- La2Rh2Ga (Cmce): r²SCAN small-sphere absorption in water over the 400–700 nm range 13 μm²/μm³, small-sphere absorption in water over the 700–1350 nm range 5.4 μm²/μm³
- Gd$_{3}$BiRh$_{4}$O$_{14}$ (R$\bar{3}$m): r²SCAN Gd 5d projected DOS at the Fermi level (states/eV per Gd atom) 0.031, Gd 4f projected DOS at the Fermi level (states/eV per Gd atom) 0.007, Bi 6s projected DOS at the Fermi level (states/eV per Bi atom) 0.21, Bi 6p projected DOS at the Fermi level (states/eV per Bi atom) 0.020, Rh 4d projected DOS at the Fermi level (states/eV per Rh atom) 0.55, O 2p projected DOS at the Fermi level (states/eV per O atom) 0.13
- CaYSn$_{2}$ (Amm2): r²SCAN calculated band gap including spin-orbit coupling 0.00 eV
- Y$_{3}$IrS$_{2}$ (I4/mmm): r²SCAN ω$_{p}$ 4.10 eV, v$_{F}$,rms 4.76 ×10⁵ m/s, ρ$_{0λ}$ product 15.4 ×10⁻¹⁶ Ω m², lowest plasma frequency ω$_{p}$ 2.94 eV, plasma frequency along the direction where it is highest 4.57 eV, product of resistivity and electron mean free path along the most favourable axis 12.7 ×10⁻¹⁶ Ω m²
- EuAuIn$_{4}$ (Cmcm): r²SCAN unscreened intraband plasma energy 4.04 eV, lowest bare plasma energy over all polarisations 3.61 eV, lowest plasmon excitation energy 11.49 eV, Q$_{LSP}$ (−ε′/ε″) at 633 nm 0.55, solar absorptance of an opaque sample 30 %, T$_{vis}$ of a 10 nm film 18 %
- orthorhombic perovskite SrZrO$_{3}$ (Pnma), electrons in the conduction band: r2SCAN + spin-orbit coupling thermopower S with 1e+18 carriers/cm³ at 600 K -650 μV K⁻¹, thermopower S with 1e+19 carriers/cm³ at 600 K -454 μV K⁻¹, thermopower S with 1e+20 carriers/cm³ at 600 K -268 μV K⁻¹, thermopower S with 1e+21 carriers/cm³ at 600 K -119 μV K⁻¹
- Hf2ZnP (P21/m): r²SCAN density of electronic states at ε$_{F}$ 0.45 per eV per atom
- Na$_{2}$Ag$_{2}$Br$_{5}$ (Ima2): r2SCAN+rVV10 minimum silver–bromine bond distance d$_{min}$ 2.63 Å, minimum sodium–bromine bond distance d$_{min}$ 2.82 Å
- Cs$_{4}$ErY$_{3}$Se$_{8}$ (R$\bar{3}$m): r2SCAN+rVV10 hole effective mass in the ab plane 0.53 m0, hole effective mass along the c axis 3.9 m0
- Sr$_{2}$MnPaS$_{6}$ (P2$_{1}$/c): r²SCAN ω$_{p}$ 0.26 eV, v$_{F}$,rms 1.17 ×10⁵ m/s, ρ$_{0λ}$ product 955 ×10⁻¹⁶ Ω m², lowest plasma frequency ω$_{p}$ 0.23 eV, plasma frequency along the direction where it is highest 0.29 eV, product of resistivity and electron mean free path along the most favourable axis 796 ×10⁻¹⁶ Ω m²
- H6O2ICl (R3m): vdW-DF-C09 (remark: doubtful: it relaxed to a cell whose proportions differ from the given one's by over 8%) volume per atom 12.5 A^3/atom
- Mg$_{3}$Zn$_{2}$Sn (110) surface (P4/mmm), 4.7-Å-thick slab: r²SCAN specific surface energy 0.62 J/m2
- C$_{14}$H$_{32}$B$_{2}$MnO$_{18}$ (P$\bar{1}$): r2SCAN+rVV10 electron occupation of the 3d subshell per manganese atom 5.2, Mn 3d-band center vs. VBM (occupied states) -1.56 eV, electron occupation of the 1s subshell per hydrogen atom 0.4, H 1s-band center vs. VBM (occupied states) -8.24 eV, electron occupation of the 2p subshell per boron atom 1.2, B 2p-band center vs. VBM (occupied states) -6.26 eV
- LiScAuAl (F-43m): DFT-LDA electron effective mass m* 0.82 m0
- USb$_{2}$ (P4/nmm): GGA-PBEsol (remark: not the ground state) v$_{t}$ (polycrystal) 1.902 km s⁻¹, θ$_{D}$ from the mean sound velocity 214.7 K
- Ti$_{6}$CuZn$_{5}$ (Cmmm): r²SCAN stiffness matrix element C$_{44}$ 112 GPa, stiffness matrix element C$_{55}$ 113 GPa, stiffness matrix element C$_{66}$ 22.8 GPa
- FeCu$_{4}$S$_{4}$ (I$\bar{4}$2m), uniaxial strain ε = +1% along [001]: r²SCAN electronic density of states near the Fermi level (within about 0.2 eV) 0.327 states/eV per atom, DOS spin polarization near E$_{F}$ 90.79 %, maximum local spin moment 3.277 μB, ΔE vs. the undeformed cell 0.368 meV/atom, uniaxial tensile stress (negative in compression) 0.657 GPa
- MgPb2As2 (Cmc21): r2SCAN+rVV10 energy above hull (E$_{hull}$) 55 meV/atom, cohesive energy E$_{c}$ 3.10 eV atom⁻¹, density 7.21 g/cm³, heat of formation with spin-orbit effects included -0.231 eV atom⁻¹
- Tl$_{2}$Te$_{3}$ (C2/c): r2SCAN+rVV10 formation energy -0.22 eV atom⁻¹ [measured: formation enthalpy = -90.2 kJ/mol, or -0.187 eV per atom (at 298 K, by electromotive force measurements)]
- Sr$_{2}$Ca (I4/mmm): r²SCAN spectral width of the hyperbolic regime 0.00 eV, mean imaginary part of the interband dielectric function from 800 to 2500 nm 24
- Eu$_{6}$Mg$_{7}$H$_{26}$ (C2/m): r²SCAN formation energy -0.46 eV atom⁻¹
- Sr7GeN6 (Pbcn), N vacancy, site 8d at 0.04 0.4 0.36, in equilibrium with the phases into which the crystal would decompose: r2SCAN with HSE06 band edges (remark: further charges may be stable) formation energy ΔE$_{f}$ with the Fermi level at the center of the bandgap 0.32 eV
- La$_{12}$InSn$_{3}$ (P4/mmm): r²SCAN B$_{0}$ 40 GPa
- SrAu2(SO4)4 (C2/m): r²SCAN electron occupation of the 5d subshell per gold atom 8.9, Au 5d-band center vs. VBM (occupied states) -3.41 eV, electron occupation of the 3p subshell per sulfur atom 1.2, S 3p-band center vs. VBM (occupied states) -6.18 eV, electron occupation of the 2p subshell per oxygen atom 4.8, O 2p-band center vs. VBM (occupied states) -3.08 eV
- C-type Dy$_{2}$O$_{3}$, aluminum interstitial ($\mathrm{Al_{i}}$): DD-RSH-CAM zero-phonon line for hole capture in charge state +2 5.25 eV, E$_{rel}$ (h⁺ capture at q = +2) 1.17 eV, mean phonon energy ħω for hole capture at q = +2 49 meV, lower-bound Huang-Rhys factor for capture of a hole by the defect with charge +2 23.6, classical barrier for nonradiative hole capture in charge state +2 3.57 eV, photoluminescence peak energy for radiative recombination of a valence-band hole with the defect in charge state +2 4.08 eV
- diamond-cubic Ge (Fd-3m), Sn on Ge's site next to a vacancy of Ge: HSE ε(-/2-) − E$_{v}$ 0.34 eV, E$_{c}$ − ε(-/2-) 0.41 eV
- Li8TcO6 (R-3): r²SCAN volume per atom 8.4 A^3/atom
- AlInO$_{2}$Cl$_{2}$ (Pmm2): vdW-DF3-opt1 electron effective mass m* 0.39 m0
- Ca$_{3}$RhIn (Fmmm): r²SCAN shear modulus μ 11.6 GPa, tensile modulus 31.6 GPa, Poisson's ratio 0.37, density 4.16 g/cm³, bulk modulus under hydrostatic loading 39.6 GPa, universal anisotropy index A^U 5.0
- Ba$_{2}$CePtO$_{6}$ (Fm$\bar{3}$m): r²SCAN B$_{0}$ 153 GPa
- Tl$_{2}$BiPuS$_{4}$ (P2/m): r2SCAN+rVV10 electron effective mass m* 0.35 m0
- Au3NbTe4 (P-43m), interstitial Te: HSE ε(2+/0) − E$_{v}$ 0.15 eV, E$_{c}$ − ε(2+/0) 1.43 eV, ε(0/-) − E$_{v}$ 0.87 eV, E$_{c}$ − ε(0/-) 0.70 eV